{"compound": "FeKS2", "space_group": "C2/c", "method": "r2SCAN", "Néel point [K]": 313, "MFA critical temperature T_c [K]": 2000, "Curie–Weiss temperature [K]": -2310, "bandwidth of spin-wave excitations [meV]": 237, "maximum magnon velocity [km s⁻¹]": 98, "minimum magnon velocity v_min [km s⁻¹]": 9.8, "experiment": "Néel temperature = 250 K (by neutron diffraction and heat capacity)"}
{"compound": "titanium hafnium yttrium oxide glass (Hf/(Ti+Hf+Y) = 0.19, Y/(Ti+Hf+Y) = 0.15)", "method": "r2SCAN+rVV10", "remark": "a learned potential made the glass", "harmonic heat capacity at 500 K [J/g·K]": 0.588, "harmonic heat capacity at 600 K [J/g·K]": 0.609}
{"compound": "Sn2Pt2Pd3", "space_group": "C2/m", "method": "r2SCAN", "CIE L*": 79, "CIELAB a*": 0.00, "b* coordinate in CIELAB colour space": 6, "metric chroma C*_ab": 6}
{"compound": "InZn6Ti5", "space_group": "Immm", "method": "r2SCAN", "main component V_zz of the EFG tensor at In [×10²¹ V/m²]": 11.2, "In quadrupolar asymmetry parameter η_Q": 0.62, "In quadrupolar coupling constant C_Q (absolute value) [MHz]": 209, "max. NQR freq. (In) [MHz]": 33.7}
{"compound": "LaGe5", "space_group": "Immm", "method": "r2SCAN", "root-mean-square displacement of La along one axis at 298 K [angstrom]": 0.088, "root-mean-square displacement of Ge along one axis at 298 K [angstrom]": 0.112}
{"compound": "Al4PbBaO8", "space_group": "Imm2", "method": "r2SCAN", "hull distance [meV/atom]": 17, "cohesive energy E_c [eV atom⁻¹]": 6.01, "D_calc [g/cm^3]": 4.91, "spin-orbit-corrected formation energy per atom [eV atom⁻¹]": -2.989}
{"compound": "CuYBaSe3", "space_group": "Cmcm", "system": "substitutional cobalt on the copper site, under the most favorable growth conditions for the defect", "method": "r2SCAN+rVV10 with HSE06 band edges", "remark": "further charges may be stable", "defect formation enthalpy with the Fermi energy at midgap [eV]": 0.26}
{"compound": "EuHCl", "space_group": "P4/nmm", "system": "evaluated at temperature T = 600 K", "method": "r2SCAN", "phonon thermal conductivity along the a axis [W/(m K)]": 1.8, "κ_lat (b axis) [W/(m K)]": 1.8, "lattice thermal conductivity along [001] [W/(m K)]": 1.0}